DFT results

compound  space group  system  theory  result  measured
La2NCl3  Ibam  -  r2SCAN+rVV10  ρ 4.56 g/cm^3; cohesion energy 5.48 eV per atom  -
ordered Rb0.75Na0.25Br  Pm-3m  -  LDA  ΔEf -1.90 eV per atom  -
TlNi2S3  P-3m1  -  PBE  total magnetic moment per atom 0.00 Bohr magnetons per atom  -
Li2PdF4  P2_1/c  -  r²SCAN  largest local moment 1.37 Bohr magnetons; μ_0M_s 0.00 T; ferromagnetic stabilization energy relative to the lowest competing magnetic order -61 meV per magnetic atom  -
RhPdBe2  Cmmm  -  phonons alone in r2SCAN, at 300 K  mean free path of conduction electrons at 300 K with the r2SCAN meta-GGA 25.5 nm  -
strontium fluorotitanate  R-3m  -  r2SCAN+U  total magnetic moment per atom 0.00 Bohr magnetons per atom  -
Ba3AgCoFeO8  Cm  -  r2SCAN+U  volume 15.6 Å^3/atom  -
Li7AlSi2  P21/m  -  PBE  ρ 1.48 g/cm^3; E_compound − E_competing phases -7 meV per atom; cohesion energy 2.64 eV per atom; total DOS at the Fermi energy 0.18 per eV per atom  -
AgVSe2  Cm  -  r2SCAN+rVV10  largest local moment 1.91 Bohr magnetons; μ_0M_s 0.28 T; absolute value of the spin polarization at EF 94 %; ferromagnetic stabilization energy relative to the lowest competing magnetic order 10 meV per magnetic atom  -
Li3As  P63/mmc  -  PBEsol  calculated direct band gap 1.721 eV  -
Ca2BN2F  Pnma  -  r²SCAN  ΔEf -2.10 eV per atom  -
gallium(III) arsenide  -  at p = 1 GPa  PBE  volume 23.4 Å^3/atom  GaAs (F-43m) at ambient pressure: volume 22.59 Å³/atom (diffraction)
TlAlSi2P4  P-42m  -  r2SCAN+rVV10  volume 27.2 Å^3/atom  -
barium hexafluorohafnate  R-3  -  r²SCAN  ρ 6.02 g/cm^3; E_compound − E_competing phases 29 meV per atom; cohesion energy 5.87 eV per atom  -
zirconium(IV) sulfide  -  two-dimensional (2D) nanosheet, bilayer, 0° twist, S over deeper-lying S  PBE+D3(BJ)  calculated direct band gap 1.639 eV  -
TiTaGe2  Pmm2  +2% biaxial strain in the (100) plane  PBE  calculated band gap Eg 0.00 eV  -
CaNdNi2  R3m  -  r2SCAN, with faces that a learned potential relaxed and DFT didn't  E_form of a 5 nm particle from MLFF-relaxed slabs not re-relaxed in DFT -0.015 eV per atom  -
smithsonite (zinc(II) carbonate)  -  -  PBEsol  lowest optical phonon frequency at Γ (imaginary shown as negative) 150.8 1/cm; ⟨ε∞⟩ 3.486; directionally averaged long-wavelength refractive index 1.867; optical anisotropy Δn (ne − no) -0.255  refractive index 1.7, size of the birefringence 0.228 (smithsonite, at 589 nm)
Mn3Cu3AsP2  P-62m  -  r²SCAN  ρ 6.43 g/cm^3; E_compound − E_competing phases 52 meV per atom; cohesion energy 3.74 eV per atom; total DOS at the Fermi energy 0.12 per eV per atom  -
Ba2ZnS3  Pnma  -  HSE06  calculated band gap Eg 2.95 eV  band gap 3.18 eV (powder, optical absorption spectrum)
Sb4O5  P3m1  -  r²SCAN  volume 21.1 Å^3/atom  -
Y3Co4Si11  P4mm  -  r²SCAN  ΔEf -0.54 eV per atom  -
RbCrCl3  C2/c  -  r2SCAN+rVV10  ΔEf -1.84 eV per atom  -
MgBe2O3  Cc  -  HSE06  calculated band gap Eg 7.17 eV  -